DFT results

Experiment gives YMnO3 (P63cm) an ordered moment of 2.9 μB (hexagonal, for Mn, 30 K, neutron powder diffraction). At the rev-vdW-DF2 level, YMnO3 (space group P63cm) shows a spin magnetic moment μ_S on the manganese atom of 3.04 Bohr magnetons.
According to r2SCAN, keatite SiO2 has an electron Fröhlich coupling constant of 1.96, a stabilisation energy of the electron polaron of 187 meV, an effective mass of the electron polaron of 0.77 mₑ and a mean longitudinal optical phonon energy of 93 meV.
At the HSE06 level, NH4VP2O7 (space group P21/c) shows a calculated electronic band gap of 3.19 eV.
According to r2SCAN0, Sr3La4O9 (space group R32) has a calculated electronic band gap of 5.53 eV.